1. α-GeSe: QSGW with the vertex fundamental gap from vertex-corrected quasiparticle self-consistent GW 1.67 eV, minimum direct band gap from QSGW with vertex corrections 1.67 eV; vs expt.: band gap 1.16 eV (orthorhombic), smallest direct gap 1.15 eV (single crystal, room-temperature absorption)
2. Sb2B3N3Te2Br2 (P321): QSGW with the vertex fundamental gap from vertex-corrected quasiparticle self-consistent GW 1.52 eV, minimum direct band gap from QSGW with vertex corrections 1.52 eV
3. SrSO4 (P21/c): QSGW with the vertex fundamental gap from vertex-corrected quasiparticle self-consistent GW 10.74 eV, minimum direct band gap from QSGW with vertex corrections 10.76 eV
4. LiTaIrGa (F-43m): QSGW with the vertex fundamental gap from vertex-corrected quasiparticle self-consistent GW 1.11 eV, minimum direct band gap from QSGW with vertex corrections 1.79 eV